Calculated properties

Crystal & Space group & System & Functional & Average volume per atom [Å3/atom] & measured \\
\hline
La$_2$Pd$_4$GaSn$_3$ & P-4m2 & - & DFT-r2SCAN & 22.0 & - \\
Hf$_3$SnS$_5$Te$_3$ & P3m1 & - & rev-vdW-DF2 & 25.3 & - \\
delta-LiV$_2$O$_5$ & - & - & DFT-r2SCAN & 12.4 & volume = 12.53 Å³/atom (diffraction) \\
AgCd$_2$InS$_4$ & I-42m & - & PET-MAD-S 1.6 (machine-learned potential) & 25.0 & - \\
V$_2$MoRh & Cmcm & - & DFT-r2SCAN & 13.9 & - \\
BaAg$_2$Ga$_3$ & Cmcm & - & DFT-r2SCAN & 21.9 & - \\
C$_6$H$_6$BIO$_2$ & P-1 & at p = 1 GPa & rVV10 & 10.9 & C6H6BIO2 (P-1) at ambient pressure: volume = 12.37 Å³/atom (193 K, diffraction) \\
PdCu$_3$Zn$_4$ & P4/mmm & - & DFT-r2SCAN & 12.9 & - \\
ScGaHfO$_5$ & Pnma & - & r²SCAN+rVV10 & 11.1 & - \\
C40H24F4N2O8Rh2 & P-1 & - & r²SCAN+rVV10 & 11.8 & - \\
TiRhAu$_2$ & P4/nmm & - & DFT-r2SCAN & 16.0 & - \\
MgInBr$_3$ & Pnma & - & MACE-MPA-0 (machine-learned potential) & 32.3 & volume = 28.69 Å³/atom (diffraction) \\
BaAl$_2$O$_4$ & Ama2 & +1% biaxial strain parallel to (001) & MACE-MPA-0 (machine-learned potential) & 15.6 & unstrained BaAl2O4 (P6322): volume = 14.82 Å³/atom (diffraction) \\
NiOsO$_4$ & I4$_1$md & - & r²SCAN+U & 10.4 & - \\
Na3PmEr2S6 & C2/m & - & DFT-r2SCAN & 22.8 & - \\
TiMnSi$_4$ & F222 & - & DFT-r2SCAN & 12.8 & - \\